DFT results

Within DFT-PBEsol, TaGa3 in I4/mmm (on the lattice of TaAl3) is found to have a ρ(300 K) of 34.4 μΩ-cm.
A free-standing 2D crystal of WMoS2Te2 in Cm (1 layer) was studied in PBE+D3(BJ), where its cleavage energy equals 0.69 J m-2.
Hf3BN in R-3m was studied in PBEsol, Reuss's bound at 300 K, where its bulk modulus in the Reuss approximation at room temperature calculated with the PBEsol functional equals 177 GPa.
When Li (Im-3m) is measured, the C44 is 8.8 GPa (A2, single crystal, 298 K, adiabatic), the plasma energy is 6.4 eV (Drude fit to optical data) and the Poisson's ratio is 0.36 (bcc). Within DFT-PBEsol, bcc elemental lithium is found to have an elastic stiffness constant C44 of 11.05 GPa, a ħω_p (directional average) of 6.719 eV, a ρ0λ averaged over transport directions of 9.418 10⁻¹⁶ Ω m² and a Poisson's ratio (Voigt–Reuss–Hill average) of 0.357.
Ti2RuCu in P4/mmm was studied in DFT-PBEsol, where its ρ0λ averaged over transport directions equals 8.828 10⁻¹⁶ Ω m², its (ρλ)_ab equals 9.394 10⁻¹⁶ Ω m², its ρ0λ along c equals 7.879 10⁻¹⁶ Ω m², its Poisson's ratio (Voigt–Reuss–Hill average) equals 0.337, its polycrystalline longitudinal sound velocity equals 5.944 km/s and its polycrystalline transverse sound velocity equals 2.950 km/s.
Mg9Se8I2 in P-3m1 was studied in r²SCAN, of the electrons alone, at long wavelengths, where its optical birefringence equals 0.057 and its refractive index equals 2.329.
Cs4Au2(CN)Cl in Cm was studied in r²SCAN+rVV10, where its density ρ equals 5.67 g/cm3, its energy relative to competing phases equals 41 meV atom⁻¹ and its E_coh equals 3.52 eV per atom.
Al2SiS in I-42d was studied in DFT-r2SCAN, where its mean atomic volume equals 21.6 Å3/atom.
Within DFT-r2SCAN, TaWSi in P3m1 is found to have a lowest optical phonon frequency at Γ (imaginary shown as negative) of 96.15 cm⁻¹.
NbNi3B4 in P63/m was studied in DFT-PBE, where its computed band-gap energy equals 0.00 eV.
Within DFT-r2SCAN, LiAgI2 in Pmc21 is found to have an electronic part of the relative permittivity at the r²SCAN level of 3.79.
Within DFT-r2SCAN, vacancy-ordered double perovskite thallium hexachlorozirconate in Fm-3m (remark: without LO-TO splitting) is found to have a top zone-centre optical mode of 333 cm⁻¹.
ScGaAl2N4 in R3m was studied in PET-MAD-S 1.6 (machine-learned potential), where its lowest optical phonon frequency at Γ (imaginary shown as negative) equals 133.9 cm⁻¹.
Within WC, NbGa3 in I4/mmm is found to have a DOS near EF (about ±0.2 eV) of 0.158 states/eV per atom and a Fermi velocity averaged over the Fermi surface of 3.488 10⁵ m/s.
CaZn2Si2 in I4/mmm was studied in PET-OMAD, quasi-harmonic to first order, on a structure that the potential relaxed and DFT didn't, where its orientationally averaged coefficient of linear thermal expansion α at room temperature from a machine-learned interatomic potential equals 19.1 ppm/°C, its average Grüneisen parameter at room temperature from a machine-learning potential equals 1.93, its αV KT (300 K, ML potential) equals 4.17 MPa/K, its axial thermal expansivity along a at room temperature using a machine-learned force field equals 10.6 ppm/°C, its b-axis CTE at room temperature (ML potential) equals 10.6 ppm/°C and its thermal expansion coefficient along the c axis at room temperature from a machine-learned potential equals 36.2 ppm/°C.
As measured, LaPb3 (Pm-3m) at ambient pressure has a volume of 29.52 Å³/atom (diffraction). LaPb3 in Pm-3m (at 2 GPa) was studied in r²SCAN+D3(BJ), where its mean atomic volume equals 28.6 Å3/atom.